compound; space group; system; experiment; theory; volume per atom [Å³/atom]
Rb2CdO2; Pbcn; -; -; r²SCAN; 21
zinc-blende GaP; F-43m; -2.25% biaxial strain in the (001) plane; unstrained GaP (F-43m): volume 20.24 Å³/atom (diffraction); r²SCAN; 20
PbGeSi10; P1; -; -; PET-OMat-S (machine-learned potential); 22
half-Heusler TiNiSi; -; pressurized to 15 GPa; TiNiSi (Pnma) at ambient pressure: volume 13.19 Å³/atom (diffraction); GGA-PBEsol; 13